DFT results

compound	space group	case	measured	method	result
NiAs-type MgTe	-	-	MgTe (P63mc): volume = 33.00 Å³/atom (diffraction)	r2SCAN+rVV10	V/N 26.0 Å3/atom
Ga4As3N	P-43m	-	-	PBEsol	Hill shear modulus 43.82 GPa; VRH-averaged elastic modulus E 112.0 GPa; frequency of the highest optical mode at Γ in the computed cell 435.5 cm-1; E_mix (ref. GaAs and GaN, both F-43m) 200.6 meV/atom; Poisson's ratio from the Hill-averaged bulk and shear moduli 0.278; calculated Vickers hardness (empirical relation) 6.616 GPa
KLiSe	P4/nmm	-	-	r2SCAN+rVV10	total magnetic moment per atom 0.00 μB/atom
Ta2NbN3	P-6	Zr substituting for Ta (3-fold site), 25% Zr	-	PBE	a 5.265 Å; unit cell dimension c 2.936 Å; average distance from the dopant site to its 3 nearest neighbors 2.129 Å; change in cell volume per atom 1.614 %
Hf2ZrTiN4	C2/m	(010) surface, 7.9 Å film	-	PBEsol	calculated E_gap 0.00 eV
TiNiSi	F-43m	-	-	PBEsol	c44 108.7 GPa; Poisson's ratio from the Hill-averaged bulk and shear moduli 0.255; polycrystalline longitudinal sound velocity 7.553 km/s; polycrystalline shear wave velocity 4.335 km/s; ΘD (elastic) 594.9 K
VZrCSi	P4/mmm	on the lattice of HfZrCSi	-	LDA (VWN)	density of electronic states g(E) within roughly 0.2 eV on either side of the Fermi level 0.731 states/eV per atom; Fermi velocity averaged over the Fermi surface 2.799 10⁵ m/s; largest atomic spin magnetic moment 0.000 Bohr magnetons
Cs2NaCmCl6	Fm-3m	-	-	r2SCAN	ΔHf -2.42 eV atom⁻¹
TlLaCd2Se4	P-3m1	-	-	r2SCAN+rVV10	ΔHf -1.14 eV atom⁻¹
GeSi alloy (Si fraction: 30%, dopant: Ga, doping level: 10^19.5/cm³, growth temperature: 900 °C)	-	-	-	VASP (PBEsol)	common logarithm of the number of holes per cubic centimeter 19.51; supersaturation Δμ -0.657 eV
Ba3Ir2O9	R-3m	-	-	r2SCAN	calculated Eg (direct) 0.79 eV
V2WMoS8	P-6m2	-	-	HSE06	largest atomic spin magnetic moment 0.986 Bohr magnetons